Simulation summary

Compound	measured	Functional	Result
stannite copper cobalt tin sulfide	-	vdW-DF3-opt2	spin moment of cobalt 1.84 Bohr magnetons
trirutile cobalt antimonate	ordered moment = 3.3 μB (powder, for Co, neutron diffraction)	optB88-vdW	spin moment of cobalt 2.48 Bohr magnetons
Heusler Co2MnGe	ordered moment = 0.75 μB (for Co, spin moment, neutron scattering), ordered moment = 3.61 μB (for Mn, spin moment, neutron scattering)	rVV10	spin moment of cobalt 1.05 Bohr magnetons; spin moment of manganese 2.92 Bohr magnetons